Reported measurements

composition	volume of the unit cell (lab-measured) [Å³]
Sr4Al6SO16 (Pcc2, 108 atoms per cell, diffraction)	1660
EuVO4 (ZrSiO4 type, I41/amd, Z = 4)	327
RbNb2PSe10 (Pc, 28 atoms per cell, 293 K, diffraction)	751
Nb3Ga (Pm-3n, Z = 2, diffraction)	138
Cr3P (D0_e, I-4, 32 atoms per cell)	385
Cu (Fm-3m, 4 atoms per cell, 293 K, diffraction)	47
CdO (Fm-3m, 8 atoms per cell, diffraction)	104
LaBS3 (Pna21, 20 atoms per cell, single crystal, 300 K, single-crystal XRD)	417
USO (P4/nmm, 6 atoms per cell, 100 K, diffraction)	99
Cs2NaTiCl6 (Fm-3m, Z = 4, X-ray powder diffraction)	1120
BH3O3 (P-1, 28 atoms per cell, diffraction)	274
UNSe (PbFCl type, P4/nmm, Z = 2)	102
CoV2O4 (spinel, Fd-3m, Z = 8)	594
Cs2HgCl4 (orthorhombic, Pnma, Z = 4, 300 K, powder XRD)	1000
Ca2CuFeO3Se (P4/nmm, Z = 2, powder XRD)	228
VGaNi2 (Fm-3m, 16 atoms per cell, diffraction)	196
La2Fe2S5 (Cmc21, Z = 4, diffraction)	751
LaRh2 (Fd-3m, 24 atoms per cell, diffraction)	444
Co21Hf2B6 (Cr23C6 type (tau), Fm-3m, 116 atoms per cell)	1180
LiTi2O4 (spinel, Fd-3m, Z = 8, powder X-ray diffraction)	594
PH5C2O6 (P21/c, 56 atoms per cell, diffraction)	571
SmGaCo (Pnma, 12 atoms per cell, diffraction)	224
K2MnF4 (K2NiF4 type, tetragonal, I4/mmm, 14 atoms per cell, single crystal, 298 K, X-ray diffraction)	229
C11H7ClFN3O (Cc, 96 atoms per cell, 120 K, diffraction)	1060
BaLiF3 (cubic inverse perovskite, Pm-3m, Z = 1, powder, diffraction)	64
Sr3In2As4 (Pnnm, 18 atoms per cell, single crystal, 200 K, single-crystal X-ray diffraction)	512
VInSe2O8 (Pm, Z = 2, 200 K, diffraction)	334
Sr2CoReO6 (I4/m, Z = 2, diffraction)	246
LaOs2 (MgZn2 type (C14), P63/mmc, Z = 4)	231
RbNbS2O9 (Pnma, Z = 4, diffraction)	767
Ag3PO4 (P-43n, Z = 2, diffraction)	219
Cu2ZnSnS4 (kesterite, I-4, Z = 2, powder, X-ray diffraction)	321